First-principles data

| compound | symmetry | case | theory | remark | result | experimental value |
|---|---|---|---|---|---|---|
| IrRhNiV | Pmmm | - | r2SCAN | - | electrons per atom (filled shells, V 3d) 3.8; band centre from the Fermi level (filled shells, V 3d) -2.83 eV; electrons per atom (filled shells, Ni 3d) 8.7; band centre from the Fermi level (filled shells, Ni 3d) -2.30 eV; electrons per atom (filled shells, Rh 4d) 8.3; band centre from the Fermi level (filled shells, Rh 4d) -3.40 eV | - |
| ilmenite-type LiNbO3 | R-3 | Hg substituting for Li, 1 in 8 | DSH | - | calculated widest gap near the Fermi level 4.263 eV; calculated gap between filled and empty levels 1.544 eV; net spin moment of the cell 1 μB; largest spin moment on one atom 0.409 μB | undoped LiNbO3 (R3c): band gap = 4.0 eV (approximate value) |
| C4Cl3CoO4Si | R3 | - | rev-vdW-DF2 | - | mean electron effective mass 4.68 electron masses | - |
| KAg2SbS4 | I-42m | on the r2SCAN+rVV10 structure | PBE0 | - | calculated least direct gap 2.78 eV | - |
| GaRhV6 | Pm-3 | - | r2SCAN | - | formation energy -0.31 eV per atom | - |
| Ga2Zn3CdAg2S8 | P1 | - | PBEsol | - | volume 20.7 Å³ per atom | - |
| Al5NbW2 | I4/mmm | - | HSE06 | - | calculated band gap 0.00 eV | - |
| wurtzite AlN | P63mc | O on N's site next to interstitial N | r2SCAN | - | metastable transition level above valence band (0/-1) 3.18 eV | - |
| In2Bi4S9 | P-3c1 | - | HSE06 with spin–orbit coupling | - | undoped Seebeck coefficient (600 K) -194 μV/K; undoped Seebeck coefficient (900 K) -119 μV/K | - |
| CuZr3O | Cmcm | - | r2SCAN | - | shear modulus 69.2 GPa; Young's modulus 180 GPa; Poisson ratio 0.30; density 7.14 g/cm³; hydrostatic bulk modulus 150 GPa; universal anisotropy index 0.13 | - |
| Sn4Fe | I4/mmm | - | r2SCAN | - | nearest neighbours (Fe–Sn) 2.73 Å | - |
| Ag2Ga2GeO6 | C2/m | - | r2SCAN | - | static dielectric constant 8.7 | - |
| FeCr3W2 | Amm2 | at the lattice parameters of W2Cr3Mo | r2SCAN | doubtful | lowest optical phonon at the zone centre (negative if imaginary) 115.3 cm⁻¹ | - |
| Ni2Co3(11-20) surface | R-3m | 6.1-Å-thick slab | r2SCAN | - | work function 4.45 eV | - |
| HfMgN2 | R-3m | temperature: 300 | Boltzmann equation in PET-MAD, on a structure that the potential relaxed and DFT didn't | - | share of the lattice thermal conductivity that is tunnelling between modes at 300 K by the Boltzmann equation in a learned potential 1.33 %; share of the heat-carrying phonons' scattering that is by four-phonon collisions at 300 K by the Boltzmann equation in a learned potential 6.2 %; free path beyond which half of the heat is carried at 300 K by the Boltzmann equation in a learned potential 50.4 nm; lattice thermal conductivity along a at 300 K by the Boltzmann equation in a learned potential 20.53 W/(m K); lattice thermal conductivity along b at 300 K by the Boltzmann equation in a learned potential 20.53 W/(m K); lattice thermal conductivity along c at 300 K by the Boltzmann equation in a learned potential 13.71 W/(m K) | - |
| Al6As5Sb | P3m1 | ε_biax = -3% in the (0001) plane | r2SCAN | - | lowest optical phonon at the zone centre (negative if imaginary) 41.26 cm⁻¹; mean lattice thermal conductivity at 300 K 44.57 W/(m K); lattice thermal conductivity across the c axis at 300 K 51.80 W/(m K); mean lattice thermal conductivity at 300 K with a single isotope of each element 44.88 W/(m K) | - |
| Li2Na2B2O5 | Cmcm | - | r2SCAN | - | mean Bader basin volume (Na) 8.2 Å³; mean Bader basin volume (Li) 3.0 Å³; mean Bader basin volume (B) 1.6 Å³; mean Bader basin volume (O) 16.7 Å³ | - |
| Ge5Te4I | R-3m | - | r2SCAN+rVV10 | - | density 6.16 g/cm³; energy above competing phases 139 meV/atom; cohesive energy 3.14 eV/atom; states at Fermi level 0.41 per eV per atom | - |
| CdZn3Te4 | P-43m | - | r2SCAN+rVV10 | - | distance to the next valence band 0.00 eV | - |
| Bi2Pd2Sr | P2_1/m | - | r2SCAN+rVV10 | - | unscreened plasma energy of free electrons 3.98 eV; least unscreened plasma energy over polarisations 2.83 eV; lowest plasmon 10.91 eV; plasmonic quality −ε1/ε2 at 633 nm 0.57; sunlight absorbed by an opaque piece 41 %; daylight through a 10 nm film 49 % | - |
| CuAu2Ge4 | R-3m | - | HSE06 | without LO-TO splitting | highest zone-center phonon frequency 222 cm⁻¹ | - |
| SeO2 | P42/mbc | at 3 GPa | r2SCAN+D3(BJ) | - | volume 13.4 Å³ per atom | SeO2 (P42/mbc) at ambient pressure: volume = 14.65 Å³/atom (173 K, diffraction) |
| Ca2VO3 | P-3m1 | at 600 K | r2SCAN+U | - | cubic forces at classical thermal displacements percent of harmonic 21; four phonon percent of heat carrying phonons scattering 13; tunnelling percent of conductivity 3 | - |
| CdSbP | C2 | - | PBEsol | doubtful: the gap is so narrow that the bands may be inverted | hole mass (harmonic mean over directions) 0.177 m_e | - |
| trigonal Se | - | point defect F_Se | r2SCAN+rVV10 with HSE06 band edges | - | emission width at 300 K (hole capture at charge -1) 0.26 eV | - |
| TiZrSbP | P-3m1 | - | r2SCAN | - | colour CIELAB (L*) 74; colour CIELAB (a*) 3; colour CIELAB (b*) -1; colour CIELAB (C*) 3 | - |
| Cs3NaPu2Br9 | P-3m1 | - | r2SCAN+U | - | sizes of spin moments (with spin-orbit coupling, Pu) 5.01 μB; net spin moment (with spin-orbit coupling) 10.72 μB per formula unit | - |
| ordered AlAs0.5Sb0.5 | P-4m2 | - | r2SCANh | - | calculated band gap 1.51 eV | - |
| CsPbFe2Br8 | Cm | - | r2SCAN+U+rVV10 | - | volume 36.1 Å³ per atom | - |
| TiUK2O6 | Fm-3m | - | r2SCAN | - | energy above hull 20 meV/atom; cohesive energy 5.88 eV/atom; density 5.69 g/cm³; formation energy with spin-orbit coupling -3.022 eV/atom | - |
| La5Ru3Zn2 | I213 | - | r2SCAN | - | interband ε2 (0.5 eV) 60; interband ε2 (0.75 eV) 40; interband ε2 (1 eV) 34; interband ε2 (1.25 eV) 31; interband ε2 (1.5 eV) 34; interband ε2 (2 eV) 26 | - |
| β-Si3N4 | - | Ge_Si–O_N | r2SCAN | the host may rearrange around Ge_Si–O_N(-3); some electrons of Ge_Si–O_N(-3) may be the host's own | metastable transition level above valence band (-2/-3) 4.76 eV | - |